LAK gives Pb4SSe2Te [I-42m, #121] (remark: doubtful: it includes the strain energy of another functional's geometry) a ΔHf of -0.5 eV/atom.

r²SCAN+rVV10 gives C10H14Cl2N4O7P2 [C2/c, #15] a ΔHf of -0.7 eV/atom.

DFT (LDA) predicts that Pt2LaMg2 [I4/mmm, #139] (remark: doubtful: it includes the strain energy of another functional's geometry) has a ΔHf of -0.9 eV/atom.

DFT-r2SCAN gives Fe3VTi2Ge3 [Pnma, #62] a ΔHf of -0.4 eV/atom.

DFT-r2SCAN gives AgSr2F8 [Immm, #71] a ΔHf of -2.7 eV/atom.

In experiments on Ag3PO4 (cubic, P-43n), the formation enthalpy is -990 kJ/mol (298 K). DFT-r2SCAN gives silver phosphate [C2/c, #15] a ΔHf of -1.2 eV/atom.

DFT (LDA) gives ZnCoZr [Cmcm, #63] a ΔHf of -0.4 eV/atom.

DFT-r2SCAN gives Zn5Fe4 [I4/mmm, #139] a ΔHf of 0.0 eV/atom.

DFT-r2SCAN gives Hf4Cr3Na2Si3O24 [P1, #1] a ΔHf of -2.8 eV/atom.

r²SCAN+U gives Co3Hg2O8 [P-1, #2] a ΔHf of -0.7 eV/atom.

PET-OMat-S (machine-learned potential) gives Cu9Ag2AlNi3 [Cm, #8] a ΔHf of 0.0 eV/atom.

DFT-r2SCAN predicts that FeMg2BiO6 [R3, #146] has a ΔHf of -1.9 eV/atom.

As measured, CuCrO2 (delafossite 3R, R-3m) has a formation enthalpy of -670.8 kJ/mol (powder, 298 K, third-law analysis of literature emf data with measured heat capacity). r²SCAN+U+rVV10 predicts that CuCrO2 [P63/mmc] has a ΔHf of -1.8 eV/atom.

DFT-r2SCAN gives SrTaF7 [P21/m] a ΔHf of -3.8 eV/atom.

DFT-r2SCAN predicts that Pd5FePt2 [I4/mmm, #139] has a ΔHf of -0.1 eV/atom.

DFT-r2SCAN predicts that InTi6Si [P-6m2, #187] has a ΔHf of -0.3 eV/atom.